## bismuth oxide (space group I-43d, cubic), treated as non-magnetic
DFT-r2SCAN results
density: 7.07 g/cm³
cohesive energy: 3.74 eV/atom
experimental value: Bi2O3 (P21/c): cohesive energy = 1735.6 kJ/mol (298 K, enthalpy of atomisation at 298.15 K); Bi2O3 (bismite, P21/c): density = 9 g/cm³

## rock-salt potassium fluoride, at 15 GPa
DFT-PBE results
remark: doubtful
mean linear thermal expansion coefficient at 300 K: 9.014 10⁻⁶/K
mean Grüneisen parameter at 300 K: 1.045
experimental value: KF (Fm-3m) at ambient pressure: linear thermal expansion coefficient = 31.4 10⁻⁶/K (300 K), Grüneisen parameter = 1.45 (298.15 K, thermodynamic)

## Sr3OI3Cl (space group P-1, triclinic)
G0W0@r2SCAN (with r2SCAN's spin-orbit coupling added) results
theoretical least direct gap by G0W0 with spin-orbit coupling: 5.47 eV
theoretical excess of the least direct gap over the band gap by G0W0 with spin-orbit coupling: 0.00 eV

## Li5SiN3 (space group C222_1, orthorhombic)
DFT-HSE06 results
theoretical band gap: 4.44 eV

## GaBAs2 (space group R3m, rhombohedral), biaxially strained by +0.8% in the (0001) plane
GLLB-SC results
theoretical smallest direct gap: 0.516 eV

## LaH (space group P42/mmc)
r2SCAN+rVV10 results
net magnetic moment: 0.00 μB/atom

## MnRbP (space group P4/nmm, tetragonal)
DFT-HSE06 results
theoretical least direct gap: 1.80 eV
density: 3.69 g/cm³

## AuSbTe (space group C2/c), gap: own, wavelength: 589, thickness: 500
DFT-r2SCAN results
theoretical height of the onset of absorption above the band gap: 0.15 eV
theoretical Kane energy of the transition across the least direct gap: 2.31 eV
spread of the onset of absorption between polarisations: 0.14 eV
absorption coefficient at 589 nm: 68.46 per μm
limiting solar efficiency of a film 500 nm thick: 12.4 %
refractive index at 589 nm: 3.97

## HgCl (space group I4/mmm)
DFT-HSE06 results
theoretical least direct gap: 4.00 eV

## Ta5Th2N9 (space group P4/mmm, tetragonal)
DFT-r2SCAN results
density: 11.89 g/cm³
energy above competing phases: 311 meV/atom
cohesive energy: 7.19 eV/atom
states at Fermi level: 0.35 per eV per atom

## NiAs-type PtSb (space group P6_3/mmc, hexagonal)
r2SCAN+rVV10 results
density: 12.74 g/cm³
energy above competing phases: 12 meV/atom
cohesive energy: 4.88 eV/atom
states at Fermi level: 0.44 per eV per atom

## w-boron nitride, +3% shear, axes [1-100] and [0001]
PW91 results
theoretical smallest direct gap: 8.329 eV
experimental value: BN (hexagonal (h-BN), P63/mmc): smallest direct gap = 6.4 eV (film, 300 K, photocurrent spectroscopy)

## Al3ZnRh3Ru (space group R-3m, rhombohedral)
DFT-r2SCAN results
net magnetic moment: 0.00 μB/atom

## ZnIr2Ta (space group I4/mmm, tetragonal)
DFT-r2SCAN results
density: 17.67 g/cm³
cohesive energy: 6.56 eV/atom
states at Fermi level: 0.255 per eV per atom

## half-Heusler SnAuSc (space group F-43m, cubic)
DFT (LDA) results
formation energy: -0.87 eV/atom

## tantalum pentoxide (space group Pbam, orthorhombic)
r2SCAN+rVV10 results
theoretical band gap: 3.43 eV
experimental value: Ta2O5 (Amm2): band gap = 4.0 eV (powder, diffuse reflectance)

## Cs2ZnSiO4 (space group I-4)
DFT (LDA) results
net magnetic moment: 0.00 μB/atom

## RhMg2Sr2 (space group P2_1/m, monoclinic)
DFT-PBEsol results
theoretical band gap: 0.00 eV

## Zr3NbN4 (space group P-6m2, hexagonal)
DFT-PBEsol results
phonon-limited resistivity at 300 K: 29.6 μΩ cm

## Si2CGe (space group P3m1)
DFT (LDA) results
density of states within about 0.4 eV of the Fermi level: 0.182 states/eV per atom

## CsAu (space group Fm-3m)
DFT-PBE results
volume: 51.3 Å³/atom
experimental value: CsAu (Pm-3m): volume = 38.60 Å³/atom (293 K, diffraction)

## Mn2ThP2 (space group P2_1/m, monoclinic)
DFT-r2SCAN results
largest atomic moment: 3.28 μB
magnetisation: 0.00 T
size of the spin polarisation at Fermi level: 0.0 %
lead of parallel spins over the best other order: -118.5 meV per magnetic atom

## zinc-blende SnC (space group F-43m)
GW (G0W0@PBE) results
theoretical band gap: 1.08 eV

## CaAl2Si2-type Mg2BaAs2
DFT-PBEsol results
volume: 26.4 Å³/atom